Computed values

[hybrid DFT (HSE06)] Li₂TlIO₆ (R3): theoretical least direct gap = 2.65 eV, theoretical band gap with spin-orbit coupling = 2.41 eV, theoretical least direct gap with spin-orbit coupling = 2.65 eV
[hybrid DFT (HSE06)] Rb₃HgCl₅ (I4/mcm): theoretical least direct gap = 3.97 eV, theoretical band gap with spin-orbit coupling = 3.91 eV, theoretical least direct gap with spin-orbit coupling = 3.95 eV
[hybrid DFT (HSE06)] Fr2LiTlBr6 (Fm-3m): theoretical least direct gap = 1.61 eV, theoretical band gap with spin-orbit coupling = 1.50 eV, theoretical least direct gap with spin-orbit coupling = 1.50 eV
[hybrid DFT (HSE06)] CaMgTaN₃ (P2₁/m): theoretical least direct gap = 2.00 eV, theoretical band gap with spin-orbit coupling = 1.90 eV, theoretical least direct gap with spin-orbit coupling = 1.99 eV
[hybrid DFT (HSE06)] MnTcO₄Br (C2/m): theoretical least direct gap = 2.16 eV
[B3LYP] EuGa₂Se₄ (Fddd), on the r2SCAN+rVV10 structure: theoretical least direct gap = 2.22 eV
[hybrid DFT (HSE06)] K2MnF6 (P63mc): theoretical least direct gap = 5.85 eV, density = 3.02 g/cm³, energy above competing phases = -57 meV/atom [experimental value: density = 3.1 g/cm³ (hexagonal, X-ray diffraction)]
[hybrid DFT (HSE06)] Na₂PdP₂O₇ (C2/c): theoretical least direct gap = 3.74 eV, theoretical band gap with spin-orbit coupling = 3.65 eV
[hybrid DFT (HSE06)] GaAl₃As₄ (P3m1): theoretical least direct gap = 1.93 eV [experimental value: Ga0.25Al0.75As (alloy, F-43m): smallest direct gap = 2.42 eV (300 K, Schottky barrier photoresponse)]
[r2SCAN+rVV10] CsEuSiS₄ (P2₁2₁2₁): theoretical least direct gap = 0.12 eV
[hybrid DFT (HSE06)] Gd2VO4(AsO4) (I-4m2): theoretical least direct gap = 5.05 eV
[hybrid DFT (HSE06)] PbSn₃Te₄ (Pm3̄m): theoretical least direct gap = 0.21 eV
[hybrid DFT (HSE06)] vanadium(II) sulfide (P6₃/mmc): theoretical least direct gap = 2.76 eV
[hybrid DFT (HSE06)] MgNi₃O₆ (Cmmm): theoretical least direct gap = 1.10 eV
[HSEsol] LaMg3Sb3 (Pnma): theoretical least direct gap = 0.68 eV, theoretical band gap with spin-orbit coupling = 0.41 eV, density = 4.85 g/cm³, energy above competing phases = 16 meV/atom
[hybrid DFT (HSE06)] Tl₂RuCl₂F₄ (P1̄): theoretical least direct gap = 1.79 eV
[hybrid DFT (HSE06)] LaGaSe2 (C2): theoretical least direct gap = 1.62 eV, theoretical band gap with spin-orbit coupling = 0.46 eV
[HSE06 with spin-orbit coupling] Sr₂Bi₂O₅ (Pnma), on the r2SCAN structure: theoretical least direct gap = 3.23 eV
[DFT (r2SCAN)] Ba₆PoO₈ (Fm3̄m): theoretical least direct gap = 2.87 eV, theoretical band gap with spin-orbit coupling = 2.53 eV
[hybrid DFT (HSE06)] BaCu₂SnSe₃S (P1): theoretical least direct gap = 1.75 eV, theoretical band gap with spin-orbit coupling = 1.73 eV, theoretical least direct gap with spin-orbit coupling = 1.73 eV [experimental value: BaCu2SnSe3S (P31): band gap = 1.55 eV]
[hybrid DFT (HSE06)] TiW₂Se₂S₄ (P3m1): theoretical least direct gap = 0.90 eV, theoretical band gap with spin-orbit coupling = 0.17 eV, theoretical least direct gap with spin-orbit coupling = 0.90 eV
[hybrid DFT (HSE06)] Na₇VO₆ (P4₂/nnm): theoretical least direct gap = 2.87 eV
[r2SCAN+rVV10] Bi₂Sn₃Se₆ (R3̄m): theoretical least direct gap = 0.36 eV
[r2SCANh] C-type gadolinium(III) oxide: theoretical least direct gap = 4.90 eV [experimental value: Gd2O3 (C2/m): optical gap = 5.1 eV (roughly, at an unstated temperature, by electron energy-loss spectroscopy, on a thinned polycrystal)]
[LAK] InI (Cmcm): theoretical least direct gap = 2.17 eV
[hybrid DFT (HSE06)] C₅H₃N₃OS (C2/c): theoretical least direct gap = 3.57 eV, theoretical band gap with spin-orbit coupling = 3.32 eV
[r2SCAN+rVV10] NaMgTeI (P3m1): theoretical least direct gap = 3.29 eV, theoretical band gap with spin-orbit coupling = 3.03 eV
[DFT (r2SCAN)] Bi₂CrO₆ (Aea2): theoretical least direct gap = 1.95 eV, theoretical band gap with spin-orbit coupling = 1.76 eV [experimental value: Bi2CrO6 (phase not stated): band gap = 2.05 eV]
[hybrid DFT (HSE06)] PbPr2Se4 (I-42d) (remark: 4f levels left out): theoretical least direct gap = 2.41 eV, theoretical band gap with spin-orbit coupling = 2.06 eV
[r2SCAN+U] RbCaCrO₄ (P2₁/m): theoretical least direct gap = 0.51 eV
[hybrid DFT (HSE06)] Ag4SeF2 (Fdd2): theoretical least direct gap = 0.49 eV, theoretical band gap with spin-orbit coupling = 0.46 eV, theoretical least direct gap with spin-orbit coupling = 0.48 eV
[hybrid DFT (HSE06)] Rb₂AgBrF₃ (Amm2): theoretical least direct gap = 1.82 eV